Calculated properties

[r2SCAN] Li₂UV₂S₆ (space group C2/m, monoclinic): net magnetic moment μ = 0.00 μ_B/atom
[r2SCAN] melt-quenched amorphous W₇₂Y₁₅N₁₃ (at.%) (remark: a learned potential made the glass; the alloy has partly unmixed): isochoric specific heat capacity from harmonic phonons at 100 K = 0.108 kJ/(kg K), isochoric specific heat capacity from harmonic phonons at 150 K = 0.132 kJ/(kg K), isochoric specific heat capacity from harmonic phonons at 200 K = 0.144 kJ/(kg K), isochoric specific heat capacity from harmonic phonons at 250 K = 0.151 kJ/(kg K), isochoric specific heat capacity from harmonic phonons at room temperature = 0.156 kJ/(kg K), isochoric specific heat capacity from harmonic phonons at 400 K = 0.161 kJ/(kg K)
[r2SCAN] Pd₆CuZn₅ (space group Cmmm, orthorhombic): resistivity × MFP, worst axis = 17.2 ×10⁻¹⁶ Ω m²
[r2SCAN] α-BeH₂ (space group Ibam, orthorhombic): elastic constant C11 = 50.2 GPa, elastic constant C12 = 2.0 GPa, elastic constant C13 = 3.0 GPa, elastic constant C22 = 73.8 GPa, elastic constant C23 = 13.4 GPa, elastic constant C33 = 94.7 GPa
[r2SCAN] Co3Ni2Ir3 (space group C2/m): N_3d(EF) of Co in states/(eV·Co atom) = 1.19, N_3d(EF) of Ni in states/(eV·Ni atom) = 0.99, N_5d(EF) of Ir in states/(eV·Ir atom) = 0.96
[r2SCAN] La₄Au₅Zn₃ (space group Pm, monoclinic): g(EF) = 0.63 per eV per atom
[r2SCAN+SOC] LaAuSb2 (space group P4/nmm) (remark: The undoped crystal's own electrons and holes change the coefficient by 10 μV/K or more up to 10²¹ per cm³ at 300 K, up to 10²¹ at 600 K and up to 10²¹ at 900 K, and the second set's often at heavier doping and lower temperature too. Those values, of which some even have their sign reversed, hang on the overlap, and on giving electrons and holes the same relaxation time. r2SCAN can close a real gap. HSE06 gives these bands no gap): undoped a-axis Seebeck coefficient at 900 K = -30 μV/K, Seebeck coefficient along c at zero doping and T = 300 K = 21 μV/K, Seebeck coefficient along c at zero doping and T = 600 K = 48 μV/K, Seebeck coefficient along c at zero doping and T = 900 K = 68 μV/K
[r2SCAN] La₃Ag₂Au₄ (space group C2/m, monoclinic): perceptual lightness L* = 79, a* value = 2, color parameter b* = 8, CIE 1976 a,b chroma = 9
[r2SCAN] MgAlF₅·2H₂O (space group Imma, orthorhombic): modulus of elasticity in shear = 43.8 GPa, E = 109 GPa, Poisson's ratio = 0.25, theoretical density = 2.54 g/cm^3, bulk modulus −V(∂P/∂V) = 69.3 GPa, A^U = 0.36
[r2SCAN] VRuFePt (space group Pmmm, orthorhombic) (remark: doubtful): enthalpy of formation = -0.34 eV atom⁻¹
[vdW-DF-cx] Ag2GeS3 (space group Cmc21): lattice parameter a = 11.599 angstrom, cell length b = 6.985 angstrom, length of lattice vector c = 6.463 angstrom; vs lab value: a = 11.791, b = 7.079, c = 6.344 Å (diffraction, on the paper's own axes)
[r2SCAN] C14 ScOs₂: resistivity × MFP, worst axis = 17.9 ×10⁻¹⁶ Ω m²
[r2SCAN] Ni7Zn2Ga3 (space group Fmmm): electron occupation of the 3d subshell per nickel atom = 8.9, normalized first moment of the occupied Ni 3d projected density of states about EF = -2.03 eV, electron occupation of the 3d subshell per zinc atom = 9.9, normalized first moment of the occupied Zn 3d projected density of states about EF = -7.79 eV, electron occupation of the 4s subshell per gallium atom = 1.3, normalized first moment of the occupied Ga 4s projected density of states about EF = -7.77 eV
[r2SCAN] YMg₆Cu₆ (space group Immm, orthorhombic): real part of the relative permittivity at 633 nm = -14, optical dielectric constant (imaginary part, 633 nm) = 8.6
[r2SCAN] LaNiSb₂ (space group I4/mmm, tetragonal): unscreened Drude plasma energy = 3.75 eV, unscreened plasma energy (minimum over polarisation directions) = 1.85 eV, energy of the lowest plasmon mode = 14.50 eV, opaque-surface solar absorptance α_sol = 45 %, luminous transmittance of a 10 nm thick film = 34 %, width of the photon-energy range with hyperbolic dispersion = 0.00 eV
[r2SCAN] ordered Hf₀.₅Zr₀.₅O₂ (space group Pc, monoclinic), V_Zr–W_Hf complex, an ordered alloy (remark: the host may rearrange around W_Hf–v_Zr(+1); the host may rearrange around v_Zr(-1); v_Zr can rearrange into a lower defect; a level of W_Hf–v_Zr may be missing): Eb (W_Hf⁺² + V_Zr⁻¹ -> (W_Hf-V_Zr)⁺¹, positive means attraction) = 0.87 eV
[r2SCAN+rVV10 with HSE06 band edges] Fm-3m ThN(100) on Pnma P2O5(100) (remark: this method failed a lab check: a barrier's change between two metals on one substrate): Schottky barrier to the conduction band = 2.03 eV, Schottky barrier to the valence band = 5.58 eV
[PBEsol+DMFT] WMoS2Se2 (space group P2/m), sheet, 2 layers: maximum dynamically screened moment of a d shell in the paramagnetic state = 0.044 μB, largest instantaneous d-electron local moment = 1.729 μB
[r2SCAN] Ti₃Al₇ (space group C2/m, monoclinic) (remark: metallic, and in good metals electrons carry most of the heat): bulk-to-shear modulus ratio = 1.34, speed of sound (longitudinal) = 8.13 km/s, transverse speed of sound = 4.97 km/s, average sound speed v_avg = 5.49 km/s, Debye characteristic temperature = 654 K, minimum phonon thermal conductivity = 1.6 W/m-K
[r2SCAN] Sc₅Ir₆Ga (space group Immm, orthorhombic): unscreened Drude plasma energy = 2.02 eV, unscreened plasma energy (minimum over polarisation directions) = 1.93 eV, energy of the lowest plasmon mode = 13.82 eV, plasmonic figure of merit −ε′/ε″ at 633 nm = 0.35, opaque-surface solar absorptance α_sol = 40 %, luminous transmittance of a 10 nm thick film = 34 %
[r2SCAN] HfPtAl (space group P6̄2c, hexagonal), (112̄2) surface plane, Pt termination above HfPt and, on the other side, PtAl termination above Hf: avg. surface energy γs = 1.87 J m⁻², mean tensile surface stress averaged over in-plane directions = 2.1 N/m
[r2SCAN+SOC] Ba₃Pt₂ZrO₉ (space group P6₃/mmc, hexagonal), negative charge carriers (e⁻) (remark: The electrons are so heavy that they may hop rather than move in bands, which the calculation assumes): thermoelectric power at 600 K and a carrier density of 1e+18 cm⁻³ = -812 μV/K, thermoelectric power at 600 K and a carrier density of 1e+19 cm⁻³ = -613 μV/K, thermoelectric power at 600 K and a carrier density of 1e+20 cm⁻³ = -416 μV/K, thermoelectric power at 600 K and a carrier density of 1e+21 cm⁻³ = -222 μV/K
[r2SCAN] NiHf₂S₄ (space group Cm, monoclinic), at 300 K: upper cut-off frequency enclosing 50% of the integrated spectral thermal conductivity κ(ω) for 100 nm grains = 60 cm⁻¹, upper cut-off frequency enclosing 90% of the integrated spectral thermal conductivity κ(ω) for 100 nm grains = 111 cm⁻¹
[r2SCAN] alpha-CsReO4 (space group I41/amd): average electron effective mass = 3.50 m_0